Compound & Space group & Case & expt. & Method & Result \\
\hline
MnCo$_3$ & Immm, no. 71 & - & Co0.75Mn0.25 (alloy, Fm-3m): saturation moment per atom = 0.5 μB (magnetisation) & r2SCAN meta-GGA & net magnetization 2.3 μB per atom \\
La$_5$ZrZn$_6$Sn$_6$ & P$\bar{3}$1m, no. 162 & middle dopant–dopant configuration & - & r2SCAN meta-GGA & a 7.848 Å; unit cell dimension c 17.00 Å; minimum distance between the two zirconium atoms 4.531 Å \\
TaRh$_2$ & C2/m, no. 12 & - & - & r2SCAN meta-GGA & real part of the dielectric function at 633 nm 12; imaginary relative permittivity (2nk) at 633 nm 29 \\
La$_3$Si$_5$ & P$\bar{6}$2c, no. 190 & - & - & r2SCAN meta-GGA & shear modulus G 54.8 GPa; Young's modulus E 133 GPa; Poisson ratio 0.21; mass density 4.90 g/cm³; bulk modulus (K) 76.5 GPa; elastic anisotropy index Aᵁ 0.15 \\
ZrNbC2 & P4/mmm & - & - & r2SCAN meta-GGA & free-carrier plasma energy without interband screening 6.03 eV; lowest bare plasma energy over all polarisations 5.83 eV; lowest plasmon excitation energy 16.94 eV; total solar absorptance of an opaque surface 48 %; T$_{vis}$ of a 10 nm film 43 %; width of the hyperbolic region 0.00 eV \\
quartz-type BPO4 & P3121 & holes & - & HSE06+SOC & maximum PF/τ at 300 K 20 ×10¹⁰ W/(m K² s); maximum PF/τ at 900 K 27 ×10¹⁰ W/(m K² s) \\
C6H11N15O6 & P-1 & - & - & r²SCAN+rVV10 & energy above the convex hull 493 meV atom⁻¹; crystal binding energy relative to isolated atoms 4.28 eV atom⁻¹; mass density 1.79 g/cm³ \\
TiAl$_5$ & P6$_3$22, no. 182 & - & - & r2SCAN meta-GGA & N(E$_F$) 0.40 per eV per atom \\